First-principles data

[WC] ScAgSe2 (space group P-3m1): calculated smallest direct gap = 1.140 eV
[GW (G0W0@r2SCAN)] SrPbSb2O4Cl2 (space group Amm2): calculated smallest direct gap = 4.128 eV
[HISS] rhombohedral As2Te3, ε_[0001] = -1.5%, uniaxial: calculated smallest direct gap = 0.526 eV; vs lab value: unstrained As2Te3 (C2/m): band gap = 0.43 eV
[hybrid DFT (HSE06)] MgZnO2 (space group Cmmm): calculated smallest direct gap = 3.782 eV; vs lab value: MgZnO2 (alloy, P63mc): band gap = 4.5 eV (film)
[hybrid DFT (HSE06)] stannite Cu2ZnGeSe4, shear strain of +3.6% between the [001] and [100] directions: calculated smallest direct gap = 0.881 eV, energy relative to the unstrained cell = 3.627 meV/atom, shear stress = 1.460 GPa; vs lab value: unstrained Cu2ZnGeSe4 (I-4): band gap = 1.38 eV (powder, diffuse reflectance)
[HSE06+D3] C2H6Cl5TaTe (space group Cmc21), shear strain of +5.4% between the [010] and [001] directions: calculated smallest direct gap = 2.801 eV, energy relative to the unstrained cell = 0.805 meV/atom, shear stress = 0.263 GPa
[AK13] CaZn2O3 (space group Immm), at 15 GPa: calculated smallest direct gap = 3.358 eV
[MN15] Al5As2Bi3 (space group R3m): calculated smallest direct gap = 1.529 eV
[r2SCANh] BaCa2P2 (space group P-3m1), +3% uniaxial strain along [11-20]: calculated smallest direct gap = 2.365 eV, energy relative to the unstrained cell = 4.776 meV/atom, uniaxial stress, positive in tension = 1.662 GPa
[HSE06+D3] SnBiTe3 (space group R-3): calculated smallest direct gap = 0.664 eV
[r2SCANh] Al4N3P (space group P-43m) (remark: doubtful): calculated smallest direct gap = 0.814 eV
[PBE0-1/3] ilmenite-type NaNbO3: calculated smallest direct gap = 7.232 eV; vs lab value: NaNbO3 (Pbcm): smallest direct gap = 4.45 eV (295 K, spectroscopic ellipsometry)
[DFT-PBEsol] Rb2PdH6 (space group Fm-3m): calculated smallest direct gap = 3.426 eV
[DD-r2SCANH] K2TlInCl8 (space group I-4), at 2 GPa: calculated smallest direct gap = 5.715 eV
[HSE06+D3(BJ)] tetradymite-type Bi2Te2Se (space group R-3m), shear strain of +5.4% between the [11-20] and [1-100] directions: calculated smallest direct gap = 0.216 eV, energy relative to the unstrained cell = 9.690 meV/atom, shear stress = 1.870 GPa; vs lab value: unstrained Bi2Te2Se (kawazulite, rhombohedral tetradymite-type, R-3m): band gap = 0.3 eV (single crystal, 295 K, infrared reflectance with Kramers-Kronig analysis)
[TASK] GaAl2P2As (space group P3m1), +2.25% biaxial strain parallel to (0001): calculated smallest direct gap = 2.216 eV
[hybrid DFT (HSE06)] InC4O2F2 (space group P-1): calculated smallest direct gap = 1.948 eV
[vdW-DF] KNaNb2O6 (space group Pm): calculated smallest direct gap = 2.366 eV
[DFT-PBEsol] Ga4AlSb5 (space group Cm) (remark: doubtful: it relaxed to a cell whose proportions differ from the given one's by over 8%): calculated smallest direct gap = 0.136 eV; vs lab value: Al0.2Ga0.8Sb (alloy, F-43m): band gap = 0.94 eV (300 K, cast ingot, p-type 8.6e17 to 2.8e18 cm-3, optical)
[HSE06+D3] Bi2OS2 (space group P4/nmm), -2.25% biaxial strain in the (001) plane, other dimensions held: calculated smallest direct gap = 1.293 eV, energy relative to the unstrained cell = 17.11 meV/atom, mean in-plane stress, positive in tension = -5.698 GPa; vs lab value: unstrained Bi2OS2 (tetragonal layered, CeOBiS2 type, P4/nmm): band gap = 0.99 eV (powder, diffuse reflectance)
[DFT (r2SCAN)] Cs2CaMn2Te4 (space group C2/m), +0.8% biaxial strain parallel to (010): calculated smallest direct gap = 2.146 eV
[DD-r2SCANH] Be2SSe (space group I-42d), at 10 GPa: calculated smallest direct gap = 3.988 eV
[mTASK] Ba2SnI6 (space group C2/m): calculated smallest direct gap = 3.557 eV
[HSEsol] hashemite (BaCrO4), (100)-oriented surface, film thickness 4.5 Å: calculated smallest direct gap = 4.581 eV; vs lab value: bulk BaCrO4 (Pnma): band gap = 2.6 eV